{"formula": "MgCr2O4 (Fd-3m, Z = 8, diffraction)", "source": "experimental", "volume of the unit cell": "578.6 Å³, or 10.33 Å³ per atom"}
{"formula": "KNbSe2 (P63/mmc, Z = 2, diffraction)", "source": "experimental", "volume of the unit cell": "178.7 Å³, or 22.34 Å³ per atom"}
{"formula": "Fe2TiO4 (ulvospinel, inverse spinel, Fd-3m, 56 atoms per cell, approximate)", "source": "experimental", "volume of the unit cell": "614.1 Å³, or 10.97 Å³ per atom"}
{"formula": "CaGaPt (Pnma, Z = 4, diffraction)", "source": "experimental", "volume of the unit cell": "241.7 Å³, or 20.14 Å³ per atom"}
{"formula": "ZnPo (sphalerite, F-43m, 8 atoms per cell, 298 K)", "source": "experimental", "volume of the unit cell": "251.1 Å³, or 31.39 Å³ per atom"}
{"formula": "Na4CuP6H8O22 (P-1, Z = 1, diffraction)", "source": "experimental", "volume of the unit cell": "452.9 Å³, or 11.05 Å³ per atom"}
{"formula": "CaNi3 (trigonal PuNi3 type, R-3m, hexagonal axes, Z = 9, single crystal, powder XRD)", "source": "experimental", "volume of the unit cell": "538.5 Å³, or 14.96 Å³ per atom"}
{"formula": "AgNiF3 (Pm-3m, Z = 1, powder)", "source": "experimental", "volume of the unit cell": "60.98 Å³, or 12.20 Å³ per atom"}
{"formula": "GaN (wurtzite, P63mc, Z = 2, 298 K)", "source": "experimental", "volume of the unit cell": "45.67 Å³, or 11.42 Å³ per atom"}
{"formula": "SiC (hexagonal, P63mc, 12 atoms per cell, 300 K)", "source": "experimental", "volume of the unit cell": "124.2 Å³, or 10.35 Å³ per atom"}
{"formula": "KRuO4 (I41/a, Z = 4, 3.5 K, neutron powder diffraction)", "source": "experimental", "volume of the unit cell": "400.8 Å³, or 16.70 Å³ per atom"}
{"formula": "CsCuCl3 (β, hexagonal, P6122, Z = 6, 293 K)", "source": "experimental", "volume of the unit cell": "819.7 Å³, or 27.32 Å³ per atom"}